Calculated properties

1. Co4HfSc in F-43m: r2SCAN mean Co spin magnetic moment including the spin polarization it induces 1.02 μB
2. ZnIrRhNb in I-4m2: r2SCAN E_form -0.59 eV atom⁻¹
3. Ba3SrMo4O16 in P1: r2SCAN CBM effective mass 3.50 m₀
4. La2NiSn6 in Amm2: r2SCAN D(E_F) with spin-orbit interaction 0.29 per eV per atom
5. K5IrO6 in C2/m: r²SCAN shifted to the HSE06 gap refractive index n for 589 nm light polarised at 40° to the c axis 1.57, refractive index for 589 nm light polarised at an angle of 38° to the b-axis 2.13, real part of the refractive index at 589 nm with the electric field 45° off the a axis 2.44
6. Ti4CoCu3 in Pmm2: r2SCAN crystallographic density D_x 6.480 g/cm3, nearest-neighbor distance averaged over all atoms 2.519 Å, unit-cell edge length a 2.840 Å, unit-cell edge length b 4.121 Å, unit cell dimension c 9.659 Å, mean Ti-site bond distance (CN = 7) 2.610 Å
7. GaTi3 in Pmmn: r2SCAN volume 16.3 Å^3/atom; vs experiment: GaTi3 (P63/mmc): volume 16.54 Å³/atom (diffraction)
8. SnGeTe3 in P-31m, at 600 K: r²SCAN+rVV10 frequency at 50% cumulative lattice thermal conductivity for 100 nm grains 32 cm-1, frequency at 90% cumulative lattice thermal conductivity for 100 nm grains 67 cm-1
9. RuMgO4 in P21/c: r2SCAN average on-site harmonic force constant for magnesium 154 N/m, average on-site harmonic force constant for ruthenium 524 N/m, average on-site harmonic force constant for oxygen 215 N/m
10. Al2Pt4ScY in P-6m2: r2SCAN average QTAIM atomic volume of Y 14.1 Å³, average QTAIM atomic volume of Sc 10.4 Å³, average QTAIM atomic volume of Pt 26.0 Å³, average QTAIM atomic volume of Al 6.9 Å³
11. KSc3Cr2O14H6 in R-3m: r²SCAN shifted to the HSE06 gap RI at 589 nm (polarization ⊥ c) 1.93, n_c(589 nm) 1.98
12. GaAu3Ca2 in Pmm2: r2SCAN elastic shear modulus 20.4 GPa, elastic modulus (E) 55.3 GPa, Poisson's ratio 0.35, crystallographic density D_x 9.21 g/cm3, bulk modulus 53.9 GPa, Ranganathan–Ostoja-Starzewski anisotropy index 1.0
13. Mn3MgO7 in R-3, at 600 K: r²SCAN+U lattice contribution to the thermal conductivity along a within one grain of size 100 nm 13 W m⁻¹ K⁻¹, lattice thermal conductivity κ_L of an individual 100 nm crystallite along the b axis 13 W m⁻¹ K⁻¹, lattice thermal conductivity κ_L of an individual 100 nm crystallite along the c axis 2.7 W m⁻¹ K⁻¹
14. Rh2O3 (rhodium sesquioxide) in Pbcn, Cl_O center, site 8d at 0.15 0.11 0.39: r²SCAN with HSE06 band edges (remark: further charges may be stable) (0/1+) defect level above the top of the valence band 2.48 eV, (0/1+) defect level below the bottom of the conduction band 0.06 eV
15. Cu2La2As3O in P21/m: r2SCAN E_form -1.46 eV atom⁻¹
16. PbHf2 in Cmcm: optB86b-vdW DOS within ~0.2 eV of E_F 0.836 states/eV per atom